Ba3ClF5 (Amm2) was studied in DFT-PBE, where its net moment equals 0.00 μB per atom.

CuAu-ordered AlAs2Ga (P-4m2) was studied in DFT-HSE06 (remark: doubtful: it includes the strain energy of another functional's geometry), where its energy of mixing from GaAs and AlAs in the F-43m structure equals 2.659 meV/atom.

Within r²SCAN+U, Mo2NiO7 (C2) is found to have a density of 4.06 g/cm³ and an energy above competing phases of 34 meV/atom.

BaCrO3 (P4/mmm) was studied in r²SCAN+rVV10, where its largest atomic moment equals 1.63 μB, its magnetisation equals 0.00 T and its lead of parallel spins over the best other order equals -47 meV per magnetic atom.

AuNi3 (R-3m) was studied in PET-OMat-S (machine-learned potential), where its volume equals 12.9 Å³ per atom.

GeSi3 (P-4m2) (biaxially strained by -0.8% in the (001) plane) was studied in DFT-r2SCAN, where its lattice constant a equals 3.853 Å, its lattice constant c equals 5.517 Å, its density equals 3.180 g/cm³, its mean distance to the nearest neighbour equals 2.361 Å, its shortest distance from Si to its first shell of neighbours equals 2.353 Å and its longest distance from Si to its first shell of neighbours equals 2.386 Å.

Within r²SCAN+rVV10, IOYb (P4/nmm) (remark: the magnetic order is undecided) is found to have a net moment of 0.32 μB per atom.

AlGaNa2O8Si2 (P21) was studied in DFT-r2SCAN, where its energy of formation equals -2.74 eV per atom.

Within DFT-PBE, B1 lithium fluoride is found to have a volume of 8.6 Å³ per atom. As measured, it has a volume of 8.17 Å³/atom (diffraction).

Within GW (G0W0@PBE), antifluorite potassium sulfide is found to have a calculated band gap of 3.99 eV.

Within DFT (LDA), AlBN2 (R-3m) is found to have a hole mass (harmonic mean over directions) of 0.685 m_e.

Within r²SCAN+rVV10, SbBrF2 (Pmn21) is found to have a density of 4.42 g/cm³, an energy above competing phases of 33 meV/atom and a cohesive energy of 3.37 eV/atom.

Within DFT-PBEsol, AsAuGaP (P3m1) is found to have an energy of formation of 0.02 eV per atom.

Within DFT-PBEsol, NC grafted onto the Si-polar (111) surface of 3C-SiC strained by +1% is found to have a grafting energy of -0.246 eV per site.

Al2In3N6Sc (P3m1) was studied in DFT-PBEsol, where its lattice constant a equals 3.384 Å and its lattice constant c equals 16.42 Å.

Within DFT-r2SCAN, RhSiY (Pnma) is found to have a share of sunlight that a flat surface absorbs of 51 %, a plasmonic quality −ε1/ε2 at 633 nm of 0.00, a reflectance at 633 nm of 42 %, a transmittance of daylight through a film 10 nm thick of 28 %, a contrast of the reflectance between polarisations at 633 nm of 3 points and a mean ε2 of the transitions between bands from 800 to 2500 nm of 27.3.

Li3O4W (P-1) was studied in r²SCAN+U, where its energy of formation equals -2.27 eV per atom.

Within DFT-r2SCAN, NbSSe (Cm) (wavelength: 550, thickness: 200) is found to have a least plasma energy over polarisations of 0.64 eV, a ratio of the second-greatest to the greatest of the three principal plasma energies of 0.52, a reflectance at 550 nm of 42 %, a plasmonic quality −ε1/ε2 at 550 nm of 0.04, a lightness L* of 70 and a redness a* of 0.00.

Within DFT-r2SCAN, Al2GeTi (I-4m2) (spin polarization neglected) is found to have a density of 4.73 g/cm³, a cohesive energy of 4.30 eV/atom and a states at Fermi level of 0.24 per eV per atom.

Within rev-vdW-DF2, Br2CNb2 (P-3m1) is found to have a net moment of 0.00 μB per atom.

B4Ni3Ta (P63/m) was studied in DFT-PBE, where its energy of formation equals -0.38 eV per atom.

Zr2Mn3Co3Ir2 (R-3m) was studied in DFT-r2SCAN, where its volume equals 14.6 Å³ per atom.

Lu2Hf2O7 (lutetium hafnate) (P1) was studied in DFT-HSE06, where its calculated least direct gap equals 5.54 eV, its calculated band gap with spin-orbit coupling equals 5.53 eV, its density equals 9.92 g/cm³ and its energy above competing phases equals 34 meV/atom. In the lab, Lu2Hf2O7 (defect-fluorite, Fm-3m) shows a density of 9.95 g/cm³.

Within r²SCAN+rVV10, montroydite (HgO) (Pnma) is found to have a calculated band gap of 1.94 eV. In the lab, it shows a band gap of 2.19 eV (powder, photoconductivity).